Computed values

Ba4Te3Se (Pmmm, orthorhombic); r2SCAN+rVV10; energy above hull: 17 meV/atom; cohesive energy: 4.56 eV/atom; density: 5.07 g/cm³; formation energy with spin-orbit coupling: -2.162 eV/atom
Zr4Nb3 (P2_1/m, monoclinic); r²SCAN; states at the Fermi level per eV per atom of its element (Zr 4d): 1.20; states at the Fermi level per eV per atom of its element (Nb 4d): 1.13
K2Li4BiSb (Pmm2), -2.25% uniaxial strain along [001], other dimensions held; HSE; computed smallest direct gap: 1.184 eV; energy relative to the unstrained cell: 0.972 meV/atom; uniaxial stress, positive in tension: -0.496 GPa
Y3Mg2Au3Cd (Amm2, orthorhombic); r²SCAN; states at Fermi level with spin-orbit coupling: 0.65 per eV per atom
LaPdGa (Pnma, orthorhombic); r²SCAN; bulk modulus: 84 GPa
Hf3GeC (Cmcm); r²SCAN; interband ε2 (3 eV): 14; interband ε2 (5 eV): 9.4
Ta2Rh3 (Fdd2, orthorhombic); r²SCAN; lattice constant a: 9.435 Å; lattice constant b: 13.17 Å; lattice constant c: 4.958 Å; density: 14.46 g/cm³; mean distance to the nearest neighbour: 2.603 Å; shortest distance between two atoms: 2.599 Å
Sr3GeO5 (P4/ncc, tetragonal), N_O, 16g site at (0.08, 0.66, 0.4); r2SCAN with HSE06 band edges; zero phonon line (electron capture at charge 0): 3.15 eV; relaxation energy (electron capture at charge 0): 1.10 eV; mean phonon energy (electron capture at charge 0): 52 meV; lower bound on the Huang Rhys factor (electron capture at charge 0): 21.2; emission peak if radiative (electron capture at charge 0): 2.05 eV
B13C2 (R-3m, rhombohedral); r²SCAN; highest phonon energy: 200 meV
Li3Pb (Fm-3m, cubic), external pressure of 3 GPa; DFT-LDA; volume: 15.7 Å³ per atom [measured: Li3Pb (Fm-3m) at ambient pressure: volume 18.69 Å³/atom (diffraction)]
Mg14ZnVO16 (P4/mmm, tetragonal); r2SCAN+U; mean electron effective mass: 0.39 electron masses
Ba2Ag2Ga3 (C2/m, monoclinic); r²SCAN; electrons per atom (filled shells, Ba 5p): 6.0; band centre from the Fermi level (filled shells, Ba 5p): -13.94 eV; electrons per atom (filled shells, Ag 4d): 9.8; band centre from the Fermi level (filled shells, Ag 4d): -5.04 eV; electrons per atom (filled shells, Ga 4s): 1.3; band centre from the Fermi level (filled shells, Ga 4s): -6.22 eV